First-principles data

Cs₂Cr₂UO₉(NO₃)₂ (space group P1̄, No. 2)
functional: r2SCAN
U 5f orbital occupancy per atom: 2.6
DOS-weighted average of E − E_VBM over occupied U 5f states: -1.41 eV
N 2p orbital occupancy per atom: 1.8
DOS-weighted average of E − E_VBM over occupied N 2p states: -7.45 eV
O 2p orbital occupancy per atom: 4.5
DOS-weighted average of E − E_VBM over occupied O 2p states: -2.16 eV

SnGeTe₂ (space group P2₁/m, No. 11), (001) facet
functional: r2SCAN
surface energy γ: 0.2 J m-2

RbOH (space group Cmc2₁, No. 36)
functional: r2SCAN
specific isochoric heat capacity cv at T = 298 K: 0.518 J/g·K

CrSb₃S₈ (space group R3̄m, No. 166)
functional: r²SCAN+rVV10
volume scaling exponent of the magnetic moment: 0.27
bulk modulus B: 29.0 GPa

MnB4 (space group Pnnm)
functional: r2SCAN
manganese electric field gradient (Vzz): -3.43 ×10²¹ V/m²
electric field gradient asymmetry η at the manganese nucleus: 0.11
magnitude of CQ(Mn): 27.4 MHz
highest Mn NQR frequency: 8.19 MHz

BaAg (space group Pnma, No. 62)
functional: r2SCAN
phonon free energy Fph(50 K): 10 meV per atom
phonon free energy Fph(100 K): -1 meV per atom
phonon free energy Fph(200 K): -40 meV per atom
phonon free energy Fph(298 K): -91 meV per atom
phonon free energy Fph(600 K): -293 meV per atom
phonon free energy Fph(1000 K): -620 meV per atom

K₆Si₂O₇ (space group P2₁/c, No. 14), C dopant on an O site, 2a site at (0, 0, 0)
functional: r²SCAN with HSE06 band edges
(-1/-2) charge transition level above the VBM: 4.99 eV

NaLaCoWO₆ (space group P2₁, No. 4), temperature: 600 K
functional: r²SCAN+U
phonon frequency below which 50% of the heat is carried: 53 cm-1
phonon frequency below which 90% of the heat is carried: 290 cm-1

CaZnFe(AsO₄)₂(O₂) (space group P1̄, No. 2)
functional: r²SCAN+U
bulk modulus B: 63.1 GPa

ThHfCo₂H₆ (space group R3̄m, No. 166)
functional: r2SCAN
hydrogen electric field gradient (Vzz): 0.40 ×10²¹ V/m²
electric field gradient asymmetry η at the hydrogen nucleus: 0.49
magnitude of CQ(H): 0.028 MHz
highest H NQR frequency: 0.024 MHz

Li₃CeY₂Te₆ (space group C2/m, No. 12)
functional: r²SCAN+rVV10
Ce magnetic moment: 1.04 μ_B

In₂NCl₂ (space group C2/m, No. 12)
functional: r²SCAN+rVV10
nitrogen electric field gradient (Vzz): -11.0 ×10²¹ V/m²
electric field gradient asymmetry η at the nitrogen nucleus: 0.02
magnitude of CQ(N): 5.46 MHz
highest N NQR frequency: 4.12 MHz

AgBiSn2Te4 (space group P2/m)
functional: r²SCAN+rVV10
Re εr at 633 nm wavelength: -9.4
optical dielectric constant (imaginary part, 633 nm): 31

NiAs2O6 (space group P-31m)
functional: r²SCAN+U and HSE06
ε_inf: 3.84
ionic permittivity: 5.89
RI: 1.96
refractive index anisotropy (Δn): 0.141
normal-incidence reflectance below the band gap: 0.105
optical polarizability: 10.2 Å³ per formula unit

hexagonal delafossite CuScO₂, Co dopant on a Sc site
functional: r²SCAN with HSE06 band edges
(0/-1) charge transition level above the VBM: 1.23 eV
(0/-1) charge transition level below the CBM: 2.43 eV
(-1/-2) charge transition level above the VBM: 3.43 eV
(-1/-2) charge transition level below the CBM: 0.23 eV

TbPd₅Ga₂ (space group I4/mmm, No. 139)
functional: r2SCAN
average volume per atom: 16 Å^3/atom

Sr₂Cu₂S₃ (space group C2/m, No. 12)
functional: r2SCAN
b-axis hole mass mh,b: 0.63 m_0
hole effective mass at 6 degrees from the crystallographic a direction: 1.0 m_0
mh at 6° to the (001) plane normal: 8.1 m_0

InGaBr₄ (space group P2/c, No. 13)
functional: HSE06
calculated direct band gap: 3.63 eV
calculated Eg (with SOC): 3.53 eV

Pd₂As (space group Cmc2₁, No. 36)
functional: r²SCAN + SOC
remark: The undoped crystal's own electrons and holes change the coefficient by 10 μV/K or more up to 10²¹ per cm³ at 300 K, up to 10²¹ at 600 K and up to 10²¹ at 900 K, and the second set's often at heavier doping and lower temperature too. Those values, of which some even have their sign reversed, hang on the overlap, and on giving electrons and holes the same relaxation time. r2SCAN can close a real gap. HSE06 gives these bands no gap
intrinsic a-axis conductivity normalised by the relaxation time τ at room temperature: 170 ×10¹⁸ per Ω m s
intrinsic a-axis conductivity normalised by the relaxation time τ at 600 K: 170 ×10¹⁸ per Ω m s
intrinsic a-axis conductivity normalised by the relaxation time τ at 900 K: 180 ×10¹⁸ per Ω m s
b-axis electrical conductivity per relaxation time σ/τ of the undoped material at room temperature: 170 ×10¹⁸ per Ω m s
b-axis electrical conductivity per relaxation time σ/τ of the undoped material at 600 K: 170 ×10¹⁸ per Ω m s
b-axis electrical conductivity per relaxation time σ/τ of the undoped material at 900 K: 170 ×10¹⁸ per Ω m s

melt-quenched amorphous 45.7Nb₂O₅·42.5TiO₂·11.8Ga₂O₃
functional: r²SCAN+rVV10
remark: a learned potential made the glass
high-frequency dielectric constant: 4.61
static permittivity εs: 25.6

antimony replacing silicon at the interface between PtSi(001) and Si(001), 0.84×10¹⁴ cm⁻²
functional: HSE06
remark: an idealized interface; the same calculation in r2SCAN failed its lab check
electron SBH: 0.77 eV
hole Schottky barrier height: 0.38 eV

LaPd3Sb2 (space group C2/m)
functional: r2SCAN
avg. Bader vol. (La): 22.6 Å3
avg. Bader vol. (Pd): 19.8 Å3
avg. Bader vol. (Sb): 22.9 Å3

anorpiment (As2S3) (space group P-1)
functional: r²SCAN+rVV10
average volume per atom: 25 Å^3/atom
measured: volume = 24.42 Å³/atom (diffraction)

Sc4C3 (space group I-43d)
functional: HSE06 + SOC
intrinsic Seebeck coefficient at 600 K: 424 μV/K
intrinsic Seebeck coefficient at 900 K: 401 μV/K